Computed values

compound & symmetry & system & lab value & method & result \\
\hline
ZnNiAs & F-43m & - & - & PBEsol+DMFT & γel 3.168 mJ/(mol K²) \\
ZrTi2Co3 & P4/mmm & - & - & r2SCAN meta-GGA & E_above_hull 24 meV per atom; cohesive energy 5.23 eV per atom; electronic density of states at the Fermi level N(EF) 0.54 per eV per atom; γ_band 7.68 mJ/(mol K²); calculated density 7.02 g/cm^3 \\
Al2Ga2Co3 (0001) surface & R-3m & film 19.2 angstroms in thickness & - & PBEsol+DMFT & γel 17.899 mJ/(mol K²) \\
Y6BeI12 & R-3 & - & - & a learned potential, harmonic, on a structure that the potential relaxed and DFT didn't & first phononic band gap edge ratio from a machine-learned interatomic potential (upper/lower, 1 when there is no gap) 1.11; zero-point vibrational energy (ZPVE) from a machine-learning interatomic potential 21.4 meV per atom; harmonic lattice entropy at 298 K from ML force field phonons 882 J/(mol K) \\
Ti2GeC MAX phase & P63/mmc & - & Sommerfeld coefficient 4.8 mJ/(mol K²) (MAX phase, low-temperature heat capacity) & PBEsol+DMFT at 600 K with a fixed double counting & magnetic-ion PDOS normalized to the total DOS at the poorer DMFT gap edge (0 when the gap is absent or determined by a wide band) 0.00 %; electronic heat capacity coefficient by DMFT 5.28 mJ/(mol K²) \\
Pd2RuTi3 & P4/mmm & - & - & r2SCAN meta-GGA & E_above_hull 38 meV per atom; cohesive energy 5.37 eV per atom; electronic density of states at the Fermi level N(EF) 0.62 per eV per atom; γ_band 8.82 mJ/(mol K²); calculated density 8.26 g/cm^3 \\
AuNiLa2 & P21/m & - & - & r2SCAN meta-GGA & E_above_hull 30 meV per atom; cohesive energy 4.54 eV per atom; electronic density of states at the Fermi level N(EF) 0.79 per eV per atom; γ_band 7.44 mJ/(mol K²); calculated density 8.69 g/cm^3; energy of formation including the spin-orbit interaction -0.572 eV per atom \\
Y4Rh3Pd & P4/mmm & - & - & r2SCAN meta-GGA & E_above_hull 10 meV per atom; cohesive energy 5.49 eV per atom; electronic density of states at the Fermi level N(EF) 0.53 per eV per atom; γ_band 9.92 mJ/(mol K²); calculated density 7.89 g/cm^3 \\
CdTe & - & - & linear thermal expansion coefficient 4.9 10⁻⁶/K (300 K), Grüneisen parameter 0.52 (high-temperature value, thermal expansion), heat capacity 50.64 J/(mol K) (300 K, handbook value), standard entropy 23 cal/(mol K) (300 K) & DFT-LDA & orientation-averaged linear thermal expansion coefficient αL(300 K) 4.392 ppm/°C; average Grüneisen parameter at 300 K 0.502; Cp (300 K) 48.68 J/(mol K); S(298.15 K) 92.96 J/(mol K) \\
TaHfO3N & P21 & - & - & r2SCAN meta-GGA & CV at 50 K 15.0 J/(mol K); CV at 100 K 42.0 J/(mol K); CV at 200 K 84.0 J/(mol K); CV at 298 K 109.2 J/(mol K); CV at 600 K 136.8 J/(mol K); CV at 1000 K 144.6 J/(mol K) \\
Mg2CaAsP & P3m1 & - & - & r2SCAN meta-GGA & CV at 50 K 21.5 J/(mol K); CV at 100 K 63.5 J/(mol K); CV at 200 K 102.0 J/(mol K); CV at 298 K 113.5 J/(mol K); CV at 600 K 121.5 J/(mol K); CV at 1000 K 123.5 J/(mol K) \\
MoTa4Si3 & Cmmm & at a pressure of 2 GPa & - & PBEsol+DMFT & γel 11.224 mJ/(mol K²) \\
ThCr2Si2-type Ir2SmSi2 & - & - & - & r2SCAN meta-GGA & vibrational entropy S_vib at T = 50 K 13.0 J/(mol K); vibrational entropy S_vib at T = 100 K 46.0 J/(mol K); vibrational entropy S_vib at T = 200 K 103.5 J/(mol K); vibrational entropy S_vib at T = 298 K 145.5 J/(mol K); vibrational entropy S_vib at T = 600 K 227.5 J/(mol K); vibrational entropy S_vib at T = 1000 K 290.0 J/(mol K) \\
Fe5B3 & I4/mcm & - & - & r2SCAN meta-GGA & CV at 50 K 11.2 J/(mol K); CV at 100 K 56.0 J/(mol K); CV at 200 K 123.2 J/(mol K); CV at 298 K 155.2 J/(mol K); CV at 600 K 186.4 J/(mol K); CV at 1000 K 194.4 J/(mol K) \\
ZnBaP2O7 & P-1 & - & - & r2SCAN meta-GGA & CV at 50 K 40 J/(mol K); CV at 100 K 88 J/(mol K); CV at 200 K 147 J/(mol K); CV at 298 K 185 J/(mol K); CV at 600 K 239 J/(mol K); CV at 1000 K 260 J/(mol K) \\
Ni7Hf & P-6m2 & applied [1-100]–[0001] shear of +1.2% & - & PBEsol+DMFT & γel 60.632 mJ/(mol K²) \\
LaYFe2CGe2 & Cm & (010) surface, 4.0 Å film & - & PBEsol+DMFT & γel 17.409 mJ/(mol K²) \\
WO3 & P-421c & - & WO3 (phase not stated): heat capacity 18.16 cal/(mol K) (297 K, mean value over a temperature interval) & a learned potential, harmonic, at constant volume, on a structure that the potential relaxed and DFT didn't & harmonic heat capacity at 298 K by a learned potential 71.6 J/(mol K) \\
Sn3PtS8 & R-3m & - & - & r2SCAN+rVV10 & CV at 50 K 56 J/(mol K); CV at 100 K 140 J/(mol K); CV at 200 K 236 J/(mol K); CV at 298 K 268 J/(mol K); CV at 600 K 292 J/(mol K); CV at 1000 K 296 J/(mol K) \\
ordered Mg0.75Hg0.25O & Cmmm & - & - & r2SCAN meta-GGA & vibrational entropy S_vib at T = 50 K 2.6 J/(mol K); vibrational entropy S_vib at T = 100 K 9.8 J/(mol K); vibrational entropy S_vib at T = 200 K 27.0 J/(mol K); vibrational entropy S_vib at T = 298 K 42.0 J/(mol K); vibrational entropy S_vib at T = 600 K 73.2 J/(mol K); vibrational entropy S_vib at T = 1000 K 97.8 J/(mol K) \\
Co2Na5S4Br & I4mm & - & - & r2SCAN meta-GGA & CV at 50 K 83 J/(mol K); CV at 100 K 184 J/(mol K); CV at 200 K 259 J/(mol K); CV at 298 K 280 J/(mol K); CV at 600 K 294 J/(mol K); CV at 1000 K 298 J/(mol K) \\
Rh2Zr6Sc & C2/m & - & - & r2SCAN meta-GGA & E_above_hull 52 meV per atom; cohesive energy 5.83 eV per atom; electronic density of states at the Fermi level N(EF) 0.93 per eV per atom; γ_band 19.62 mJ/(mol K²); calculated density 7.15 g/cm^3 \\
Co4YB & P6/mmm & - & - & r2SCAN meta-GGA & CV at 50 K 24.6 J/(mol K); CV at 100 K 72.6 J/(mol K); CV at 200 K 115.2 J/(mol K); CV at 298 K 131.4 J/(mol K); CV at 600 K 144.6 J/(mol K); CV at 1000 K 147.6 J/(mol K) \\
Ti3TaMn & C2/m & - & - & r2SCAN meta-GGA & E_above_hull 43 meV per atom; cohesive energy 5.06 eV per atom; electronic density of states at the Fermi level N(EF) 0.97 per eV per atom; γ_band 11.45 mJ/(mol K²); calculated density 8.01 g/cm^3; energy of formation including the spin-orbit interaction -0.016 eV per atom \\
LaNiIn5 & P4/mmm & - & - & r2SCAN meta-GGA & E_above_hull 4 meV per atom; cohesive energy 3.36 eV per atom; electronic density of states at the Fermi level N(EF) 0.48 per eV per atom; γ_band 7.91 mJ/(mol K²); calculated density 7.72 g/cm^3 \\
CrO2F2 & P21/c & - & - & r2SCAN+rVV10 & vibrational entropy S_vib at T = 50 K 11.0 J/(mol K); vibrational entropy S_vib at T = 100 K 33.5 J/(mol K); vibrational entropy S_vib at T = 200 K 74.5 J/(mol K); vibrational entropy S_vib at T = 298 K 108.0 J/(mol K); vibrational entropy S_vib at T = 600 K 180.0 J/(mol K); vibrational entropy S_vib at T = 1000 K 239.0 J/(mol K) \\
CrF3 & R-3c & - & heat capacity 18.82 cal/(mol K) (298 K) & r2SCAN+U & CV at 50 K 8.8 J/(mol K); CV at 100 K 30.8 J/(mol K); CV at 200 K 62.8 J/(mol K); CV at 298 K 78.8 J/(mol K); CV at 600 K 93.6 J/(mol K); CV at 1000 K 97.6 J/(mol K) \\
SnMgCa & Pnma & - & - & r2SCAN meta-GGA & wavenumber of the lowest-lying optical phonon at the Brillouin zone centre (negative if imaginary) 66.98 cm-1; orientation-averaged linear thermal expansion coefficient αL(300 K) 15.37 ppm/°C; average Grüneisen parameter at 300 K 1.393; Cp (300 K) 72.75 J/(mol K); S(298.15 K) 106.41 J/(mol K) \\
β-SrCN2 & - & - & - & r2SCAN meta-GGA & wavenumber of the lowest-lying optical phonon at the Brillouin zone centre (negative if imaginary) 207.0 cm-1; orientation-averaged linear thermal expansion coefficient αL(300 K) 7.526 ppm/°C; linear thermal expansion coefficient perpendicular to the c axis at 300 K 12.62 ppm/°C; average Grüneisen parameter at 300 K 0.800; Cp (300 K) 70.36 J/(mol K); S(298.15 K) 85.72 J/(mol K) \\
Al2Pd5ZrY2 & P4/mbm & - & - & r2SCAN meta-GGA & E_above_hull 81 meV per atom; cohesive energy 4.99 eV per atom; electronic density of states at the Fermi level N(EF) 0.59 per eV per atom; γ_band 13.9 mJ/(mol K²); calculated density 7.73 g/cm^3 \\
tychite (Na6Mg2C4O16S) & - & - & - & r2SCAN meta-GGA & vibrational entropy S_vib at T = 50 K 32 J/(mol K); vibrational entropy S_vib at T = 100 K 133 J/(mol K); vibrational entropy S_vib at T = 200 K 354 J/(mol K); vibrational entropy S_vib at T = 298 K 528 J/(mol K); vibrational entropy S_vib at T = 600 K 914 J/(mol K); vibrational entropy S_vib at T = 1000 K 1244 J/(mol K) \\
Ag2MnF6 & P-3 & - & - & r2SCAN+U & CV at 50 K 61.2 J/(mol K); CV at 100 K 110.7 J/(mol K); CV at 200 K 166.5 J/(mol K); CV at 298 K 191.7 J/(mol K); CV at 600 K 215.1 J/(mol K); CV at 1000 K 220.5 J/(mol K) \\